Computed values

O4SiZn2 phase III, ε_biax = +1% in the (010) plane, all other strains zero
functional: DFT-r2SCAN
remark: without LO-TO splitting
highest-frequency Γ mode without LO–TO splitting: 1018 cm^-1

tetragonal Fr2S4U (I4/mmm)
functional: r2SCAN shifted to the HSE06 gap+SOC
theoretical absorption onset energy minus bandgap: 0.00 eV
direct absorption onset at α = 10 μm⁻¹: 1.34 eV
α_dir(589 nm): 15 per μm
ideal PCE at 0.5 μm absorber thickness (direct transitions only): 31.3 %

MgSc2CAs (P4/mmm)
functional: DFT-PBEsol
lowest Γ-point phonon frequency excluding acoustic modes (imaginary reported as negative): 107.3 cm^-1

orthorhombic CsHO (Pnma), F substitutional on O (F_O), at the allowed chemical potentials that minimize its formation energy
functional: r2SCAN with HSE06 band edges
remark: further charges may be stable
defect formation energy E^f for a mid-gap Fermi level: 0.22 eV

a-Nb28.57O71.43, W substitutional on Nb (W_Nb), average over sites, Fermi level at the valence band maximum, μ_W and μ_Nb both from the bcc metals
functional: DFT-r2SCAN
remark: the same calculation in HSE06 failed its lab check; a learned potential made the glass
ΔH_f of the defect, charge state +1: -0.37 eV
ΔH_f of the defect, charge state 0: 2.68 eV
ΔH_f of the defect, charge state -1: 5.76 eV

SrCuAs (10-10) with a LaCuOS (001) overlayer
functional: r2SCAN+rVV10 with HSE06 band edges
valence-band edge of LaCuOS above that of SrCuAs: -1.12 eV
conduction-band edge of LaCuOS above that of SrCuAs: 1.21 eV

rhombohedral BLa2Pd6Sb (R-3m)
functional: DFT-r2SCAN
L* (CIELAB colour): 74
a* (CIELAB colour): 0.00
b* coordinate in CIELAB colour space: 9
metric chroma C*_ab: 9

SrRh2(P2O7)2 (P-1)
functional: r2SCAN+SOC
intrinsic conductivity normalised by the scattering time τ along the axis of highest σ at 900 K: 0.00028 ×10¹⁸ per Ω m s
undoped σ/τ along the second-best conducting axis at 900 K: 0.00011 ×10¹⁸ per Ω m s
smallest principal value of intrinsic σ/τ at 900 K: 3.7e-05 ×10¹⁸ per Ω m s

rhombohedral CdInPS (R3m), [0001] axis strained uniaxially by +2.4%
functional: DFT-HSE06
theoretical minimum direct energy gap: 1.416 eV

Ba2Y(CO3)2F3 (Pbcn), Mg on Y's site
functional: r2SCAN with HSE06 band edges
remark: further charges may be stable
ZPL of the conduction-band-to-defect transition (initial charge state 0): 5.25 eV
relaxation energy for electron capture in charge state 0: 1.19 eV
average phonon energy for electron capture in charge state 0: 84 meV
classical barrier height E_b for radiationless electron capture at defect charge 0: 3.46 eV
emission peak energy for radiative electron capture in charge state 0: 4.06 eV
emission FWHM at 300 K for electron capture in charge state 0: 0.77 eV

tetragonal Cl2Cs2EuI2 (I4/mmm)
functional: r2SCAN+rVV10
abs(C_Q) for Eu: 124 MHz
highest Eu NQR frequency: 37.2 MHz
main component V_zz of the EFG tensor at I: 4.09 ×10²¹ V/m²
electric field gradient asymmetry η at the iodine nucleus: 0.00
abs(C_Q) for I: 68.1 MHz
highest I NQR frequency: 20.4 MHz

YGe3 (010) deposited on NdTe (100)
functional: r2SCAN+rVV10
work of separation W_sep: 1.61 J m-2
shortest nearest-neighbour distance across the interface: 2.95 Å
contact potential difference Φ(YGe3) − Φ(NdTe): 1.73 eV

Sc2GaTe (P21/m)
functional: DFT-r2SCAN
volume: 22 Å³ per atom

orthorhombic O5PbTi2 (Pmmn)
functional: G0W0+BSE
electron–hole binding energy of the lowest direct excitonic state: 0.590 eV
refractive index at 589 nm including excitonic effects: 2.145

orthorhombic Cs2MnPo2 (Ibam)
functional: r2SCAN+rVV10
effective hole mass parallel to a: 2.3 m₀
effective mass of holes in the c direction: 2.9 m₀

B-O5V2 (C2/c), interchange of one O atom and one V atom, charge: 0
functional: DFT-r2SCAN
remark: ends as another defect, in which an exchanged atom lies far from the site that it was given
total energy change on exchanging the positions of two nearby atoms: 4.21 eV

monoclinic AgSi4Zr4 (C2/m)
functional: DFT-r2SCAN
free-carrier plasma energy without interband screening: 3.00 eV
unscreened plasma energy (minimum over polarisation directions): 2.88 eV
lowest volume plasmon energy E_p: 17.46 eV
solar absorptance α_s (opaque): 48 %
light transmittance τ_v of a 10 nm layer: 25 %
spectral extent of optical hyperbolicity: 0.00 eV

cubic Cs2Mg2O12W3 (P2_13)
functional: a hybrid's calculation of manganese's light (HSE06 ΔSCF on r2SCAN+U's structure, scaled to measurement)
Mn²⁺ photoluminescence (PL) energy: 1.875 eV

orthorhombic La3Pt4Sn4 (Immm)
functional: DFT-r2SCAN
minimum platinum–tin bond distance d_min: 2.73 Å
minimum lanthanum–platinum bond distance d_min: 3.17 Å

SnTe2 (Ibam)
functional: r2SCAN+rVV10
formation energy relative to the convex hull: 101 meV per atom
E_coh: 2.92 eV atom⁻¹
mass per unit volume: 5.27 g/cm³
formation energy with SOC: -0.094 eV atom⁻¹

tetragonal B2MnZr2 (P4/mbm)
functional: DFT-r2SCAN
mass per unit volume: 6.41 g/cm³

rhombohedral Al7Hf3Pd2 (R-3m)
functional: DFT-r2SCAN
rigidity modulus: 90.9 GPa
modulus of elasticity in tension: 224 GPa
Poisson ratio: 0.23
mass per unit volume: 7.84 g/cm³
bulk modulus B: 139 GPa
universal elastic anisotropy index: 0.03

MgZn2SSe2 (P3m1)
functional: DFT-r2SCAN
ΔH_f: -0.9 eV atom⁻¹

tetragonal BaBiCaF (P4/nmm)
functional: PBE0
theoretical bandgap energy: 2.3 eV

tetragonal CaMg2Ni2 (I4/mmm)
functional: DFT-r2SCAN
n(Ni 3d) per atom summed over filled states: 9.1
nickel 3d band centre (filled states only, Fermi level at zero): -1.48 eV

Ba4SbAsH2 (Imma)
functional: DFT-HSE06
CBM effective mass: 0.27 m₀

hexagonal LiPbYb (P-6m2)
functional: r2SCAN+rVV10
mean density of states in a window of roughly ±0.2 eV centred on E_F: 6.256 states/eV per atom

Ag3SnTe4 (Pmn21)
functional: DFT-r2SCAN
ΔH_f: -0.1 eV atom⁻¹

(102) tetragonal Ag2CdS4Sn surface (I-42m), Ag2CdS4Sn termination above Ag2CdS4Sn
functional: r2SCAN+rVV10
E_surf: 0.6 J m-2

orthorhombic KNa2S4Ta (Pmn2_1)
functional: r2SCAN+rVV10
average Bader charge of K: 0.83 e
average Bader charge of Na: 0.87 e
average Bader charge of Ta: 2.10 e
average Bader charge of S: -1.17 e

TlMnInI4 (P21/m)
functional: r2SCAN+U+rVV10
main component V_zz of the EFG tensor at In: -1.95 ×10²¹ V/m²
electric field gradient asymmetry η at the indium nucleus: 0.53
abs(C_Q) for In: 36.4 MHz
highest In NQR frequency: 5.93 MHz

tetragonal GeSe4Zn2 (I-42m), T/K = 600
functional: DFT-r2SCAN
50% thermal conductivity accumulation frequency: 38 cm^-1
90% thermal conductivity accumulation frequency: 70 cm^-1